Simulation summary

monoclinic Au2SeS in Cm was studied in r2SCAN+SOC (remark: The undoped crystal's own electrons and holes change the coefficient by 10 μV/K or more up to 10¹⁸ per cm³ at 300 K, up to 10¹⁹ at 600 K and up to 10²⁰ at 900 K, and the second set's often at heavier doping and lower temperature too. Those values, of which some even have their sign reversed, hang on the gap, and on giving electrons and holes the same relaxation time. r2SCAN usually makes a gap too narrow. HSE06 gives these bands a gap of 0.55 eV), where its undoped conductivity σ divided by scattering time τ at 300 K equals 0.034 ×10¹⁸ per Ω m s, its undoped conductivity σ divided by scattering time τ at 600 K equals 0.95 ×10¹⁸ per Ω m s and its undoped conductivity σ divided by scattering time τ at 900 K equals 3.6 ×10¹⁸ per Ω m s.
rhombohedral Y6BiO12 in R-3 (-2.4% uniaxial deformation along [0001], cell otherwise fixed) was studied in r²SCAN (remark: without LO-TO splitting), where its top zone-centre optical mode equals 659 cm-1.
Within r²SCAN, hexagonal Li2Ba2SbP in P-6m2 is found to have a r2SCAN band gap without spin-orbit coupling of 1.10 eV.
Within r²SCAN, orthorhombic Ca2NiCuSn4 in Amm2 is found to have a V/N of 23.4 Å³ per atom.
Electrons in BiIrS in P213 was studied in HSE06+SOC, where its absolute Seebeck coefficient S(T = 600 K) at doping level N = 1e+18 cm⁻³ equals -693 uV/K, its absolute Seebeck coefficient S(T = 600 K) at doping level N = 1e+19 cm⁻³ equals -496 uV/K, its absolute Seebeck coefficient S(T = 600 K) at doping level N = 1e+20 cm⁻³ equals -306 uV/K and its absolute Seebeck coefficient S(T = 600 K) at doping level N = 1e+21 cm⁻³ equals -149 uV/K.
Cu2Cd3P10 in R3m was studied in a search for surface states (r2SCAN) (remark: a learned potential puts a cut that couldn't be used 0.06 J/m² lower), where its computed extension of empty surface states into the gap from the conduction band edge equals 0.20 eV, its computed band gap narrowing due to occupied surface states equals 0.17 eV and its computed total in-gap energy width of surface states equals 0.36 eV.
Within r²SCAN, rhombohedral Ta4Nb2Mn7H3 in R32 is found to have an enthalpy of formation of -0.10 eV/atom.
Within r²SCAN, tetragonal TiAu4 (101) in I4/m (10.1 Å slab) is found to have an average nearest-neighbor distance of 2.736 angstrom, a separation of the film's two opposite outermost atomic planes of 9.461 angstrom and a closest atom–atom distance of 2.662 angstrom.
Within r²SCAN, tetragonal TbNiSb2 in P4/nmm is found to have a reflectivity at 450 nm of 53 %, a reflectivity at 550 nm of 41 %, a reflectivity at 633 nm of 49 % and a reflectivity at 650 nm of 51 %.
Within r²SCAN, CdReO4I in C2/m is found to have a Cd 4d PDOS per atom integrated over occupied states of 10, a VBM-referenced center of mass of the occupied Cd 4d partial DOS of -7.78 eV, a Re 5d PDOS per atom integrated over occupied states of 3.9, a VBM-referenced center of mass of the occupied Re 5d partial DOS of -6.29 eV, an O 2p PDOS per atom integrated over occupied states of 4.8 and a VBM-referenced center of mass of the occupied O 2p partial DOS of -4.22 eV.
Within r2SCAN+rVV10 shifted to the HSE06 gap, matlockite-type barium hydride bromide is found to have a direct absorption onset at α = 1 μm⁻¹ of 5.08 eV, a computed absorption edge offset above E_g of 0.98 eV, a direct absorption onset at α = 10 μm⁻¹ of 5.72 eV, a direct absorption coefficient at 589 nm of 0.00 per μm and an ideal solar cell efficiency for a 0.5 μm thick absorber with direct absorption only of 0.0 %.
tetragonal Ti2PdCu2 (110) in P4/nmm (6.7 Å slab) was studied in r²SCAN, where its average nearest-neighbor distance equals 2.544 angstrom, its separation of the film's two opposite outermost atomic planes equals 4.579 angstrom and its closest atom–atom distance equals 2.482 angstrom.
hexagonal NbAu2 in P6/mmm was studied in HSE, where its V/N equals 17.1 Å³ per atom. In the lab, it shows a volume of 16.69 Å³/atom (diffraction).
Within r2SCAN+rVV10, triclinic C14H11Cl2NO in P-1 is found to have a distance to the convex hull of 253 meV atom⁻¹, an energy of cohesion of 5.07 eV/atom and a mass density of 1.55 g/cm3.
Within r²SCAN, orthorhombic HfTi2AlN (010) in Cmcm is found to have an E_surf of 2.30 J/m².
rhombohedral PtNi in R-3m was studied in EAM (force field), where its V/N equals 12.7 Å³ per atom.
cubic Ti3As4 in I-43d was studied in r2SCAN+SOC, where its average DOS within approximately ±0.4 eV of the Fermi level equals 0.453 states/eV per atom.
Within r2SCAN+U and HSE06, MnIn2F8 in C2/m is found to have a wavenumber of the most intense infrared band of 364 cm-1, a band strength A of the most intense IR absorption of 513 km/mol, a sum of IR intensities of 2592 km/mol and a highest polar LO phonon frequency of 637 cm-1.
tetragonal PbTiO3(210) grown on Mg2NF(001) was studied in r2SCAN+rVV10, where its work of interfacial separation equals 1.73 J/m², its shortest distance across the interface equals 1.94 angstrom and its interfacial dipole shift equals 0.257 eV.
Within r²SCAN, Ba3In2Si2 in Immm is found to have a principal component of the electric field gradient at the indium site of 3.49 ×10²¹ V/m², an asymmetry parameter η of the In EFG tensor of 0.31, an absolute value of eQV_zz/h at the indium nucleus of 65.1 MHz, a highest pure quadrupole resonance frequency of indium of 10.8 MHz, a principal component of the electric field gradient at the silicon site of -1.75 ×10²¹ V/m² and an asymmetry parameter η of the Si EFG tensor of 0.88.
Within r²SCAN, orthorhombic Sr2NbWN5 in Cmc21 (for T = 600 K) is found to have a phononic part of the thermal conductivity for heat flow along the crystallographic a axis of 4.2 W m⁻¹ K⁻¹, a lattice thermal conductivity κ_l in the b direction of 1.3 W m⁻¹ K⁻¹ and a c-axis lattice thermal conductivity of 1.5 W m⁻¹ K⁻¹.
V2Ru3 in I4/mmm was studied in r²SCAN, where its principal component of the electric field gradient at the vanadium site equals 1.68 ×10²¹ V/m², its asymmetry parameter η of the V EFG tensor equals 0.00, its absolute value of eQV_zz/h at the vanadium nucleus equals 2.11 MHz and its highest pure quadrupole resonance frequency of vanadium equals 0.452 MHz.
Mg5SeS4 in I4/mmm was studied in r²SCAN, where its incompressibility equals 76 GPa.
Within r²SCAN, hexagonal AgAuGa2O4 in P-6m2 is found to have a Ga–O nearest-neighbor distance of 1.99 angstrom, an Au–O nearest-neighbor distance of 2.09 angstrom and an Ag–O nearest-neighbor distance of 2.10 angstrom.
A Ge substitutional on Sb in orthorhombic zinc monoantimonide in Pbca was studied in DD-RSH-CAM, where its trap level E_t − E_v (-1/0) equals 0.00 eV and its trap depth E_c − E_t (-1/0) equals 0.58 eV.
Within r²SCAN, orthorhombic Ca2Au4In3 in Cmce is found to have a bare Drude plasma energy of 4.59 eV, a minimum unscreened plasma energy over polarizations of 4.27 eV, an energy of the lowest plasmon mode of 10.92 eV, a localized surface plasmon resonance quality factor −ε_1/ε_2 at 633 nm of 1.2, a solar absorptance at zero transmittance of 25 % and a fraction of daylight transmitted by a 10-nm-thick film of 30 %.
rhombohedral BaSrPBr in R3m was studied in r2SCAN+rVV10, where its conduction-band effective mass equals 0.48 m0.
monoclinic SrPtZn11 in C2/m was studied in r²SCAN, where its resistivity–mean free path product along the worst axis equals 17.1 ×10⁻¹⁶ Ω m².
Within r²SCAN, Co3CuNi4 in P4/mmm is found to have an average DOS within approximately ±0.2 eV of the Fermi level of 0.747 states/eV per atom, a spin polarization around the Fermi energy of -60.02 % and a highest spin moment of any atom of 1.934 μ_B.
Within r²SCAN, tetragonal Ba2NF in I41/amd is found to have a valence-band separation E_v1 − E_v2 of 0.00 eV.
orthorhombic BaTb2ZnO5 in Pnma was studied in r²SCAN, where its electron Fröhlich parameter α_e equals 2.70, its electron polaron binding energy equals 163 meV, its hole–LO-phonon Fröhlich coupling α_h equals 3.24, its hole-polaron binding energy E_b equals 197 meV and its average longitudinal optical (LO) phonon energy equals 58 meV.
monoclinic LaAuSn2 in P21/m was studied in r²SCAN, where its modulus of rigidity equals 30.9 GPa, its Young's modulus E equals 79.3 GPa, its Poisson's ratio equals 0.28, its mass density equals 8.93 g/cm3, its inverse volume compressibility equals 57.5 GPa and its elastic anisotropy index Aᵁ equals 1.4.